Computed values

compound  symmetry  case  functional  result  measured
trigonal ordered Ta₀.₇₅Nb₀.₂₅Zn₂  P3m1  -  r2SCAN meta-GGA  energy above hull (E_hull) 1 meV atom⁻¹; crystal binding energy relative to isolated atoms 3.68 eV per atom; total DOS at the Fermi energy 0.32 per eV per atom; band-structure Sommerfeld coefficient γ_band 2.28 mJ/(mol K²); calculated density 10.99 g/cm^3; heat of formation with spin-orbit effects included -0.175 eV per atom  -
tetragonal MoP  I4₁md  -  PBEsol+DMFT  linear specific heat coefficient γ 3.462 mJ/(mol K²)  MoP (P-6m2): Sommerfeld coefficient = 2.38 mJ/(mol K²) (from the heat capacity, on a single crystal)
Pd12P2H5  P4mm  temperature: 300  PET-MAD, anharmonic (SCPH), at 300 K, on a structure that the potential relaxed and DFT didn't  equilibrium volume at room temperature (SCPH, MLIP) 11.98 A^3/atom; SCPH vibrational entropy S_vib at room temperature (MLIP) 545 J/(mol K)  -
orthorhombic Y₃GeTe₂  Immm  -  r2SCAN+rVV10  energy above hull (E_hull) 15 meV atom⁻¹; crystal binding energy relative to isolated atoms 5.19 eV per atom; total DOS at the Fermi energy 0.32 per eV per atom; band-structure Sommerfeld coefficient γ_band 4.56 mJ/(mol K²); calculated density 5.90 g/cm^3; heat of formation with spin-orbit effects included -1.506 eV per atom  -
cubic ULi₃N₃  Pm3̄m  -  r2SCAN, harmonic, at constant volume  molar heat capacity at constant volume at 298 K (harmonic, r²SCAN) 136.5 J/(mol K)  -
monoclinic C₄H₈CuN₂O₆  P2₁/c  -  r2SCAN+rVV10  constant-volume heat capacity at 50 K 65 J/(mol K); constant-volume heat capacity at 100 K 134 J/(mol K); constant-volume heat capacity at 200 K 202 J/(mol K); constant-volume heat capacity at 298 K 244 J/(mol K); constant-volume heat capacity at 600 K 346 J/(mol K); constant-volume heat capacity at 1000 K 418 J/(mol K)  -
marcasite-type FeSe₂  Pnnm  at 4 GPa  GGA-PBEsol  lowest ω_opt(Γ) (< 0 if imaginary) 151.8 1/cm; orientation-averaged linear thermal expansion coefficient αL(300 K) 7.339 ×10⁻⁶ K⁻¹; macroscopic Grüneisen parameter at room temperature 1.457; Cp(300 K) 67.47 J/(mol K); standard entropy at 298.15 K 73.86 J/(mol K)  FeSe2 (Pnnm) at ambient pressure: heat capacity = 72.9 J/(mol K) (298.15 K, quoted from a thermodynamic data assessment); FeSe2 (ferroselite, Pnnm) at ambient pressure: standard entropy = 20.76 cal/(mol K) (298 K)
tetragonal AgIrCa₂N  P4/mmm  -  r2SCAN meta-GGA  energy above hull (E_hull) 5 meV atom⁻¹; crystal binding energy relative to isolated atoms 4.43 eV per atom; total DOS at the Fermi energy 0.37 per eV per atom; band-structure Sommerfeld coefficient γ_band 4.35 mJ/(mol K²); calculated density 6.81 g/cm^3; heat of formation with spin-orbit effects included -0.637 eV per atom  -